Computed values

NaCl-type BaO / r²SCAN+rVV10 / density ρ 6.06 g/cm3 / cohesive energy of the solid 5.37 eV per atom [experiment: density = 6.09 g/cm³ (halite, calculated from molar volume), cohesive energy = 983 kJ/mol (298 K, standard enthalpy of atomisation)]
Os-Cu-Zn compound OsCu2Zn3 (space group No. 65), (100) surface plane / r2SCAN / surface energy γ 1.6 J m-2
ordered AuBSe0.5S1.5 (space group No. 5) / r²SCAN shifted to the HSE06 gap / calculated absorption onset relative to the band gap 0.52 eV / photon energy at which the direct absorption coefficient reaches 10 μm⁻¹ 3.10 eV / direct absorption coefficient at 589 nm 0.00 per μm / ideal solar cell efficiency for a 0.5 μm thick absorber with direct absorption only 7.0 %
Zr-Ir-Cu-Sn compound ZrIrCuSn (space group No. 216) / r²SCAN + spin-orbit coupling / energy separation of the spin-split valence bands 8 meV / spin splitting ΔCB 0.00 meV / coefficient α of the linear-in-k spin splitting in the conduction band 0.07 eV Å
Cs2HgO2 (101) (I4/mmm)/Bi2O2Se (103) (I4/mmm) stack / r²SCAN+rVV10 with HSE06 band edges / valence band lineup (Cs2HgO2 measured from Bi2O2Se) -1.49 eV
C20H28Ag2N4O10S2 (space group P-1) / HSE06 / calculated band gap 3.7 eV
La3Ni2B2N3 (space group No. 139) / r2SCAN / 11 component of the elastic stiffness tensor in Voigt notation 240 GPa / 12 component of the elastic stiffness tensor in Voigt notation 97.3 GPa / 13 component of the elastic stiffness tensor in Voigt notation 112 GPa / 33 component of the elastic stiffness tensor in Voigt notation 254 GPa / 44 component of the elastic stiffness tensor in Voigt notation 70.8 GPa / 66 component of the elastic stiffness tensor in Voigt notation 78.9 GPa
2H-ScCuO2, -1% [1-100] uniaxial strain / r²SCAN+D3(BJ)-ATM / wavenumber of the lowest-lying optical phonon at the Brillouin zone centre (negative if imaginary) 50.90 cm^-1 / average ε∞ 5.535 / direction-averaged n(0) 2.353
yttrium zirconium copper silicide (Y2ZrCu4Si4) (space group No. 71) / r2SCAN / Vzz at the Cu nucleus -2.48 ×10²¹ V/m² / ηQ(Cu) 0.15 / modulus of the copper nuclear quadrupole coupling e²Qq/h 13.2 MHz / frequency of the uppermost Cu NQR line 6.61 MHz
Sr-Pt-Cu compound Sr2Pt5Cu5 (space group No. 47) / r2SCAN / incompressibility 139 GPa
half-Heusler ScPtSb, oxygen-on-antimony substitution / r²SCAN with HSE06 band edges / PL FWHM (300 K, electron capture, initial charge -1) 0.19 eV
LiBH3 (space group C2/m) / r2SCAN / average energy required to remove all H2 0.96 eV per molecule / maximum mass loss as H2 14.56 %
Ti4Ni4In2BiSb (space group No. 82), -1.5% (001) biaxial strain, out-of-plane dimension fixed / HSEsol (remark: without LO-TO splitting) / top zone-centre optical mode 293 cm^-1
3R-MoSe2 / r²SCAN+rVV10 / direction-averaged coefficient of linear thermal expansion (CLTE) at room temperature 8.0 10⁻⁶/K / mean αL (300–1000 K) 8.4 10⁻⁶/K / direction-averaged linear thermal expansivity at room temperature from a full quasi-harmonic calculation 8.5 10⁻⁶/K / Gruneisen constant at room temperature 0.47 / thermal pressure coefficient γV at room temperature 0.86 MPa/K / ΔVZP/V_static 0.29 % of volume [experiment: MoSe2 (P63/mmc): linear thermal expansion coefficient = 7.2 10⁻⁶/K (in the basal plane, 293 to 1073 K, X-ray diffraction)]
CuSn4S8 (space group F-43m) / r2SCAN (remark: metallic, and in good metals electrons carry most of the heat) / K/μ 2.18 / vl 4.52 km s⁻¹ / S-wave velocity VS 2.41 km s⁻¹ / mean sound speed 2.69 km s⁻¹ / Debye temperature 285 K / κph,min 0.66 W/m-K
AgAsO2 (space group P21/m) / HSE06 / electron band mass 0.57 m₀